First-principles data

We ran hybrid DFT (HSE06) on Cu3ZnF7 (space group R3m) and found that its calculated lowest direct bandgap is 0.49 eV.

We ran hybrid DFT (HSE06) on Sr5V3O12Cl (space group P63/m) and found that its calculated lowest direct bandgap is 5.64 eV and its bandgap calculated with spin–orbit coupling (SOC) is 5.58 eV.

When Y2WO6 (space group P212121) is calculated with hybrid DFT (HSE06), the calculated lowest direct bandgap is 5.02 eV, the bandgap calculated with spin–orbit coupling (SOC) is 4.94 eV and the calculated smallest direct gap including spin–orbit coupling (SOC) is 4.94 eV.

When C10H8Cl2Cu2N2 (space group P-1) is calculated with hybrid DFT (HSE06), the calculated lowest direct bandgap is 2.56 eV and the bandgap calculated with spin–orbit coupling (SOC) is 2.52 eV.

When CsSrAs (space group Pnma) is calculated with hybrid DFT (HSE06), the calculated lowest direct bandgap is 2.27 eV and the bandgap calculated with spin–orbit coupling (SOC) is 2.20 eV.

When LiNd6O4(BO3)3F2 (space group C2/c) is calculated with hybrid DFT (HSE06) (remark: 4f levels left out), the calculated lowest direct bandgap is 6.04 eV.

When HfSn2O6 (space group Pmn21) is calculated with hybrid DFT (HSE06), the calculated lowest direct bandgap is 3.51 eV, the bandgap calculated with spin–orbit coupling (SOC) is 3.51 eV, the D_calc is 7.73 g/cc and the ΔE vs. competing phases is 13 meV/atom.

When C6H4Cl2N2NiS (space group Pmma) is calculated with hybrid DFT (HSE06), the calculated lowest direct bandgap is 2.98 eV.

We ran hybrid DFT (HSE06) on Cd2SeS (space group P3m1) and found that its calculated lowest direct bandgap is 1.73 eV.

When NaCa2TcH6 (space group Fm-3m) is calculated with hybrid DFT (HSE06), the calculated lowest direct bandgap is 3.05 eV and the bandgap calculated with spin–orbit coupling (SOC) is 3.02 eV.

We ran hybrid DFT (HSE06) on YbCmV2O8 (space group I-4m2) and found that its calculated lowest direct bandgap is 3.98 eV.

When PuBr4 (space group C2/m) is calculated with r2SCAN+rVV10, the calculated lowest direct bandgap is 0.61 eV and the bandgap calculated with spin–orbit coupling (SOC) is 0.50 eV.

When KAgBe2F6 (space group C2/c) is calculated with hybrid DFT (HSE06), the calculated lowest direct bandgap is 5.31 eV and the bandgap calculated with spin–orbit coupling (SOC) is 5.05 eV.

Experimentally, BaPd(IO3)4 (P1) has a band gap of 1.97 eV (UV-vis diffuse reflectance). When BaPd(IO3)4 (space group P1) (structure relaxed at the r²SCAN level) is calculated with DD-RSH-CAM with spin-orbit coupling, the calculated lowest direct bandgap is 5.78 eV.

We ran DFT (r2SCAN) on La3BiSn4O14 (space group R-3m) and found that its calculated lowest direct bandgap is 3.80 eV and its bandgap calculated with spin–orbit coupling (SOC) is 3.77 eV.

When Cu2Ge3O8 (space group C2/m) is calculated with DFT (r2SCAN), the calculated lowest direct bandgap is 1.06 eV.

When Bi2OSe2 (space group P4/nmm) is calculated with hybrid DFT (HSE06), the calculated lowest direct bandgap is 1.13 eV.

When SrCaS2 (space group R-3m) is calculated with hybrid DFT (HSE06), the calculated lowest direct bandgap is 4.09 eV and the bandgap calculated with spin–orbit coupling (SOC) is 3.35 eV.

We ran hybrid DFT (HSE06) on CsSrYCl6 (space group P312) and found that its calculated lowest direct bandgap is 6.93 eV and its bandgap calculated with spin–orbit coupling (SOC) is 6.85 eV.

When α-BiAsO4 is calculated with hybrid DFT (HSE06), the calculated lowest direct bandgap is 4.95 eV and the bandgap calculated with spin–orbit coupling (SOC) is 4.30 eV.

When alpha-Mg2C3 is calculated with hybrid DFT (HSE06), the calculated lowest direct bandgap is 3.52 eV.

Experiment gives LiBO2 (P21/c) an optical gap of 7.56 eV (vacuum-UV transmission cutoff). When LiBO2 (space group P21/c) is calculated with rVV10, the calculated lowest direct bandgap is 5.38 eV.

We ran hybrid DFT (HSE06) on Cu2BeGeTe4 (space group I-4) and found that its calculated lowest direct bandgap is 1.03 eV and its bandgap calculated with spin–orbit coupling (SOC) is 0.47 eV.

We ran r2SCAN+rVV10 on Ba4N2BrCl (space group R-3m) and found that its calculated lowest direct bandgap is 1.19 eV.

We ran hybrid DFT (HSE06) on Bi2TiO5 (space group C2/c) and found that its calculated lowest direct bandgap is 4.11 eV, its bandgap calculated with spin–orbit coupling (SOC) is 3.61 eV and its calculated smallest direct gap including spin–orbit coupling (SOC) is 3.64 eV.

When CsCeO(AsO4) (space group C2/c) is calculated with hybrid DFT (HSE06), the calculated lowest direct bandgap is 3.82 eV, the bandgap calculated with spin–orbit coupling (SOC) is 3.71 eV and the calculated smallest direct gap including spin–orbit coupling (SOC) is 3.71 eV.

When ThO(CO3) (space group P-62c) is calculated with hybrid DFT (HSE06), the calculated lowest direct bandgap is 6.19 eV.

We ran hybrid DFT (HSE06) on perovskite LaInO3 and found that its calculated lowest direct bandgap is 4.34 eV, its D_calc is 7.16 g/cc and its ΔE vs. competing phases is -15 meV/atom.

When Rb2NaAl2(PO4)3 (space group P21/c) is calculated with DFT (r2SCAN), the calculated lowest direct bandgap is 5.55 eV.

When Sr3CuPtO6 (space group C2/c) is calculated with DFT (r2SCAN), the calculated lowest direct bandgap is 1.41 eV and the bandgap calculated with spin–orbit coupling (SOC) is 1.33 eV.

When LiNp4O12 (space group P-1) is calculated with hybrid DFT (HSE06), the calculated lowest direct bandgap is 2.94 eV.

When Ca3SiO (Pnma) is measured, the band gap is 0.87 eV (powder, diffuse reflectance). When Ca3SiO (space group I41/a) is calculated with hybrid DFT (HSE06), the calculated lowest direct bandgap is 0.29 eV.